r2SCANh predicts that double perovskite LiBa2ReO6 (Fm-3m) has a calculated band gap of 3.11 eV.

r2SCAN+rVV10 predicts that CuLi2B (P-3m1) has a calculated band gap of 0.00 eV.

GGA-PBEsol predicts that L12 scandium trialuminide (at a pressure of 20 GPa) has a calculated band gap of 0.00 eV.

r²SCAN gives ordered In0.5Al1.5Te3 (Cm) a calculated band gap of 1.06 eV.

HSE gives TlSe-type thallium indium disulfide (I4/mcm) a calculated band gap of 1.40 eV. In experiments on TlInS2 (layered, C2/c), the band gap is 2.28 eV (fundamental absorption edge).

HSE predicts that AlMgAsTe (P3m1) has a calculated band gap of 1.01 eV.

HSE predicts that NbLa2KO6 (C2/m) has a calculated band gap of 5.27 eV.

HSE gives Mg2BN2Cl (C2/c) a calculated band gap of 4.75 eV.

GGA-PBE gives ZnCa2N2 (I4/mmm) (ε_biax = +1.6% in the (001) plane, all other strains zero) a calculated band gap of 0.86 eV. In experiments on unstrained ZnCa2N2 (crystalline ZnCa2N2, I4/mmm), the band gap is 1.6 eV (powder).

PBE0@PBE predicts that HgBaO2 (R-3m) (ε_biax = -1.5% in the (0001) plane, all other strains zero) has a calculated band gap of 4.67 eV.

GGA-PBE predicts that PtRhIr2 (P4mm) has a calculated band gap of 0.00 eV.

HSE gives NiZrS2 (P3m1) a calculated band gap of 0.54 eV.

HSE predicts that rock-salt magnesium oxide has a calculated band gap of 6.45 eV. In experiments on it, the band gap is 7.8 eV (magnesia).

PBE0 gives LuLiCs2F6 (Fm-3m) a calculated band gap of 10.02 eV.

HSE gives LiLuSe2 (R-3m) a calculated band gap of 2.45 eV.

optB86b-vdW gives Ac2BiI2 (R-3m) a calculated band gap of 0.00 eV.

HSE gives HfAsTe (Immm) a calculated band gap of 0.00 eV.

DFT-LDA gives α-silver gallium oxide (R-3m) a calculated band gap of 0.65 eV. Experimentally, AgGaO2 (R-3m) has an optical gap of 2.4 eV (powder, optical onset).

r²SCAN gives ordered CuGa0.5Al0.5S2 (Pmn2_1) a calculated band gap of 1.49 eV.

G0W0 with spin-orbit coupling gives MgBaTe2 (R-3m) a calculated band gap of 2.49 eV.

r2SCAN+rVV10 predicts that PbSrI4 (P2/c) has a calculated band gap of 3.10 eV.

GGA-PBEsol gives NiRuWTi (F-43m) a calculated band gap of 0.00 eV.

rev-vdW-DF2 predicts that AlBP2 (R3m) has a calculated band gap of 0.44 eV.

HSE gives Pb2SnC12F6 (P1) a calculated band gap of 0.00 eV.

DD-r2SCANH with spin-orbit coupling predicts that Ag3Au5S4 (P-1) has a calculated band gap of 2.04 eV.

evGW0 predicts that LiSbP2Se6 (R-3) has a calculated band gap of 2.36 eV.

r2SCAN+rVV10 gives Pb2Rb2O3 (R-3m) a calculated band gap of 1.72 eV.

r2SCAN+rVV10 predicts that SnPt2S6 (P-31m) has a calculated band gap of 1.47 eV.

r2SCAN+rVV10 predicts that ordered NaAsSe0.5S1.5 (P1) has a calculated band gap of 1.41 eV.

GGA-PBE predicts that AlBNP (P3m1) (+0.8% isotropic strain within the (0001) plane) has a calculated band gap of 1.27 eV.

DFT-LDA gives ordered GaSb0.25As0.75 (P-43m) (remark: doubtful: so small a gap may close between the k-points) a calculated band gap of 0.03 eV. Measurements on GaSb0.25As0.75 (alloy, F-43m) find a band gap of 1.08 eV (film, 300 K, photoemission).

GGA-PBE predicts that rock-salt lithium iodide has a calculated band gap of 4.03 eV. Measurements on it find a band gap of 6.1 eV (rock salt, mostly low-temperature values).